tetragonal AgFPbTe in P4/nmm; rev-vdW-DF2; atomic volume 23 Å³/atom
a-In2O3-ZnO (molar ratio 49.3:50.7); r2SCAN+rVV10 (remark: a learned potential made the glass); mean Born effective charge of indium 3.20 e; mean Born effective charge of oxygen -2.13 e; mean Born effective charge of zinc 2.12 e
SrNiGaGe2 in I-4m2; r2SCAN meta-GGA; C_abs/V of a small sphere in water (400–700 nm) 17 μm²/μm³; C_abs/V of a small sphere in water (700–1350 nm) 5.5 μm²/μm³
tetragonal Ba4SbSe2 in I41/amd; r2SCAN+rVV10; ρ × λ (worst axis) 126 ×10⁻¹⁶ Ω m²; transport spin polarisation 59 %
(112) tetragonal CrF6Ta surface in I4/mmm, top layer half a layer of F, then F, from the bulk band edges; r2SCAN meta-GGA; conduction band minimum below the vacuum level 3.5 eV
monoclinic Na2Mn(SO4)2·2H2O in P21/c; r2SCAN+U; bulk modulus B 45 GPa
orthorhombic Ca3O7Ti2 in Cmc21, vacancy on the Ca sublattice (V_Ca), site 8b at 0.19 0.24 0.08; HSE06 hybrid DFT; transition level ε(3+/4+) measured from the VBM 0.35 eV; transition level ε(3+/4+) measured down from the CBM 3.71 eV; transition level ε(2+/3+) measured from the VBM 0.86 eV; transition level ε(2+/3+) measured down from the CBM 3.20 eV; transition level ε(1+/2+) measured from the VBM 1.25 eV; transition level ε(1+/2+) measured down from the CBM 2.81 eV
hexagonal RuS6Ta3 in P6322; r2SCAN meta-GGA (remark: metallic, and in good metals electrons carry most of the heat); ratio of bulk to shear moduli (K/G) 1.35; longitudinal wave velocity 5.44 km s⁻¹; speed of sound (transverse waves) 3.32 km s⁻¹; average sound velocity 3.67 km s⁻¹; θ_D 424 K; glass limit of κ_lat 1.0 W/m·K
fergusonite lanthanum niobate in C2/c; r2SCANh; theoretical smallest direct band-gap energy E_g,dir 5.28 eV; crystal density 5.89 g/cm³; energy relative to the most stable decomposition products -86 meV/atom; vs observed: band gap 4.35 eV (monoclinic fergusonite, powder, UV-vis diffuse reflectance), density 5.906 g/cm³ (monoclinic, powder, X-ray density, XRD unit cell)
monoclinic Ni4Y3Zn2 in C2/m; r2SCAN meta-GGA; crystal density 6.839 g/cm³; average nearest-neighbor distance 2.551 Å; lattice constant a 8.168 Å; length of lattice vector b 4.623 Å; c 8.227 Å; angle between the a and c axes of the conventional cell 98.76 degrees
Co2Ni5Pt2 in C2/m; r2SCAN meta-GGA; ρ × λ (worst axis) 10.3 ×10⁻¹⁶ Ω m²; transport spin polarisation 50 %
cubic InP(111)A/trigonal Ge2Sb2Te5(0001), fit 2; r2SCAN+rVV10 with HSE06 band edges; valence-band edge of InP above that of Ge2Sb2Te5 0.0550 eV; conduction-band edge of InP above that of Ge2Sb2Te5 1.10 eV
Nb2CS2 contact to ML GaTe; r2SCAN+rVV10; unrelaxed work of adhesion 0.272 J m⁻²; interfacial spacing 3.45 Å; work function Φ of the contact 5.94 eV; vacuum level change (sheet-covered minus bare surface) -0.678 eV
monoclinic As2Rh3Sb2 in P21/c; r2SCAN meta-GGA; rhodium 4d occupation number per atom 8.3; DOS-weighted average of E − E_F over occupied Rh 4d states -3.27 eV; antimony 5s occupation number per atom 1.7; DOS-weighted average of E − E_F over occupied Sb 5s states -9.86 eV; antimony 5p occupation number per atom 3.1; DOS-weighted average of E − E_F over occupied Sb 5p states -3.79 eV
Im-3m Fe(110) on Fm-3m Cu(110); r2SCAN+rVV10; interfacial work of separation 3.62 J m⁻²; shortest nearest-neighbor distance across the interface 2.34 Å; Φ(Fe) − Φ(Cu) 0.294 eV
orthorhombic In5Pd2Sr in Immm; HSE03; atomic volume 24 Å³/atom
rhombohedral Co2Cu3NiSn6 in R-3, at 4 GPa; HSE06 hybrid DFT; electronic DOS in a window of about ±0.4 eV centered on the Fermi energy 0.384 states/eV per atom
Y8P3Te4S in R-3m; r2SCAN+rVV10; density of states at the Fermi level 0.32 per eV per atom
hexagonal Zn2Zr in P6/mmm; r2SCAN meta-GGA; shortest Zn–Zn bond length 2.47 Å; closest Zr–Zn contact distance 2.95 Å
rhombohedral BaNi4O8 in R-3m, neutral vacancy on the O sublattice (V_O), site 6c at 0 0 0.22, O-rich; r2SCAN+U (remark: Another defect let the crystal relax to a form that is 5 meV per atom lower, so the crystal is unstable at 0 K, and these numbers are for the undistorted form); formation energy E_f 1.1 eV
Cu2GaTeSe2 in Cc; r2SCAN meta-GGA; free-carrier plasma frequency 2.61 eV; rms electron group velocity at E_F 3.65 ×10⁵ m/s; ρ_0λ product 28.6 ×10⁻¹⁶ Ω m²; min. plasma freq. 2.32 eV; max. plasma freq. 3.05 eV; ρλ along the most favorable axis 20.7 ×10⁻¹⁶ Ω m²
triclinic C32H28MnO10 in P-1; r2SCAN+rVV10; energy above the convex hull 194 meV/atom; atomization energy per atom 5.16 eV per atom; crystal density 1.54 g/cm³
monoclinic Cu2Ga3La2 in C2/m; r2SCAN meta-GGA; interband ε_2 at 3 eV 11; interband ε_2 at 5 eV 9.2
VCrPt6 in P4/mmm; r2SCAN meta-GGA; net magnetic moment μ 0.5 μB per atom
(100) orthorhombic Al6Co5Mn surface in Cmmm; PET-MAD; adsorption energy of intact NH3 from a machine-learned potential, with geometries optimized by the same potential -1.25 eV
trigonal Ga2Rh2Sn in P-3m1; vdW-DF (remark: without LO-TO splitting); highest optical phonon frequency at Γ 214 1/cm
tetragonal CrRh6Zn in P4/mmm; r2SCAN meta-GGA; atomic volume 14 Å³/atom
trigonal MoNbO6Pa in P-31c; r2SCAN+U shifted to the HSE06 gap; theoretical blueshift of the absorption onset from the bandgap 0.00 eV; photon energy hν at the 10 per micron onset of direct absorption 1.58 eV; optical absorption coefficient for vertical transitions at a wavelength of 589 nm 12 per μm; maximum theoretical PV efficiency for a 0.5-micrometer-thick absorber (direct absorption only) 32.9 %
NaNp2F9 in Pnma; r2SCAN meta-GGA; electron effective mass 16.00 m₀
hexagonal Al3BC3 in P63/mmc; r2SCAN meta-GGA; aluminum 3p occupation number per atom 1.4; boron 2p occupation number per atom 2.1; carbon 2p occupation number per atom 3.9; barycentre of the filled part of the C 2p band referenced to the valence band edge E_v -3.19 eV
AgZnGaS3 in Cm; r2SCAN meta-GGA; gallium electric field gradient (V_zz) -4.78 ×10²¹ V/m²; η of the EFG at Ga 0.25; magnitude of the Ga quadrupole coupling constant 19.8 MHz; highest Ga NQR frequency 9.99 MHz
tetragonal Ir4NbSi3Y2 in P-4m2; r2SCAN meta-GGA; ρ × λ (worst axis) 46.8 ×10⁻¹⁶ Ω m²